DFT results

the terbium ruthenium germanide Tb3Ru2Ge3 (space group #63) was studied in r2SCAN, where its cell volume per atom equals 20.1 Å^3/atom.
WRu2Cu intermetallic (space group #225) was studied in LDA, where its cell volume per atom equals 13.4 Å^3/atom.
FeRh2Ir2 intermetallic (space group #71) was studied in r2SCAN, where its cell volume per atom equals 13.6 Å^3/atom.
La6PdAu (space group I4/mmm) was studied in r2SCAN, where its cell volume per atom equals 30.3 Å^3/atom.
Within r2SCAN, clinopyroxene MgGeO3 is found to have a cell volume per atom of 10.9 Å^3/atom. Experiment gives it a volume of 10.88 Å³/atom (293 K, diffraction).
SrNi2Rh intermetallic (space group #59) was studied in r2SCAN, where its cell volume per atom equals 19.6 Å^3/atom.
the cerium antimonide Ce4Sb3 (space group #220) was studied in r2SCAN, where its cell volume per atom equals 31.9 Å^3/atom.
Within r2SCAN, Li2AgIn (space group F-43m) is found to have a cell volume per atom of 17.5 Å^3/atom. In the lab, Li2AgIn (F-43m) shows a volume of 17.74 Å³/atom (diffraction).
Within r2SCAN, NiPdSe2 (space group P-1) is found to have a cell volume per atom of 20.8 Å^3/atom.
the sodium copper oxide NaCuO2 (space group #59) was studied in r²SCAN+U, where its cell volume per atom equals 11.3 Å^3/atom. When NaCuO2 (C2/m) is measured, the volume is 11.44 Å³/atom (diffraction).
SrZn13 intermetallic (space group #226) was studied in r2SCAN, where its cell volume per atom equals 15.8 Å^3/atom. When it is measured, the volume is 16.37 Å³/atom (diffraction).
Within PBEsol, CoPd2Ni9 intermetallic (space group #139) (I4/mmm ordering, 67% unlike pairs) is found to have a cell volume per atom of 11.2 Å^3/atom.